First-principles data

Calculations on Pt$_2$AcSr (space group #38) with DFT-r2SCAN yield an actinium 6d occupation number per atom of 2.2, an Ac 6d-band center vs. E$_F$ (occupied states) of -2.93 eV, an actinium 5f occupation number per atom of 0.4, an Ac 5f-band center vs. E$_F$ (occupied states) of -2.65 eV, a platinum 5d occupation number per atom of 9.2 and a Pt 5d-band center vs. E$_F$ (occupied states) of -3.00 eV.
Calculations on AuAgY$_2$S$_4$ (space group #6) with DFT-PBEsol yield an isotropic aggregate V$_S$ of 1.428 km s⁻¹ and a Debye temperature (elastic) of 170.8 K.
Calculations on Ni$_2$TiMg (space group #123) with DFT-r2SCAN yield an interband contribution to ε$_2$ at 0.5 eV of 36, an interband contribution to ε$_2$ at 0.75 eV of 27, an interband contribution to ε$_2$ at 1 eV of 21, an interband contribution to ε$_2$ at 1.25 eV of 17, an interband contribution to ε$_2$ at 1.5 eV of 13 and an interband contribution to ε$_2$ at 2 eV of 13.
With DFT-r2SCAN, we obtain for Au$_2$PtMg$_4$ (space group #166) a minimum Mg–Au interatomic distance of 2.74 Å and a minimum Mg–Pt interatomic distance of 2.77 Å.
With HISS+SOC, we obtain for PtTiS$_3$Se (space group #156) ((0001) plane strained biaxially by +1.6%, remaining dimensions unchanged) a computed bandgap of 0.82 eV.
With r²SCAN+U, we obtain for YCr2Mo5O12 (space group R3) a shear modulus G of 72 GPa and a Young's modulus (Y) of 192 GPa.
Calculations on Pb$_5$SnPt$_6$ (space group #155) ((0001) plane strained biaxially by -2.25%, remaining dimensions unchanged) with DFT-r2SCAN yield a wavenumber of the lowest-lying optical phonon at the Brillouin zone centre (negative if imaginary) of 54.46 cm^-1.
Calculations on the Fm$\bar{3}$m Li$_2$O(111)/P6$_3$/mmc LiNbO$_2$(0001) interface with r²SCAN+rVV10 with HSE06 band edges yield a valence band offset of Li$_2$O with respect to LiNbO$_2$ of -2.50 eV and a conduction band offset of Li$_2$O with respect to LiNbO$_2$ of 1.80 eV.
Calculations on Sn$_3$GaSr$_4$ (space group #25) with DFT-r2SCAN yield an average Sr Bader charge of 1.34 e, an average Ga Bader charge of -1.22 e and an average Sn Bader charge of -1.37 e.
With r²SCAN+D3(BJ), we obtain for C$_3$H$_9$ClSi (space group #11) (+2% equibiaxial strain in (100)) a volume per atom of 11.2 Å^3/atom. When unstrained C3H9ClSi (P21/m) is measured, the volume is 11.72 Å³/atom (157 K, diffraction).
With DFT-PBEsol, we obtain for cubic perovskite BaMoO3 (space group Pm-3m) (+0.5% uniaxial strain along [001]) (remark: without LO-TO splitting) an ω$_{max}$(Γ) of 560 cm^-1.
Calculations on Zn$_2$AgBO$_4$ (space group #121) with DFT-r2SCAN yield a most intense Raman peak of 814 cm^-1, an integrated intensity of the strongest Raman line as a percentage of the total of 21, a Raman scattering efficiency of the most intense mode of 24 ×10⁻⁹ per cm per sr, a total Raman scattering efficiency of 120 ×10⁻⁹ per cm per sr and an average electronic permittivity ε$_{el}$ of 4.31.
With DFT-r2SCAN, we obtain for a neutral Ga vacancy in GaZnPt (space group #131) (Ga-rich limit) a defect formation energy of 2.02 eV.
With r²SCAN + spin-orbit coupling, we obtain for CaFeRuB2 (space group I-4m2) an iron orbital moment m$_{orb}$ for S ∥ c of 0.023 μ_B, a ruthenium orbital moment m$_{orb}$ for S ∥ c of 0.009 μ_B and a ruthenium orbital moment m$_{orb}$ for S ∥ a of 0.013 μ_B.
With DFT-r2SCAN, we obtain for Pb$_2$PtRb (space group #63) a Pt-5d N(E$_F$) per eV per Pt atom of 0.31, a Pb-6s N(E$_F$) per eV per Pb atom of 0.042 and a Pb-6p N(E$_F$) per eV per Pb atom of 0.53.
Calculations on Zr2GaN (space group P63/mmc) with DFT-r2SCAN yield an average Zr Bader charge of 1.55 e, an average Ga Bader charge of -1.14 e and an average N Bader charge of -1.97 e.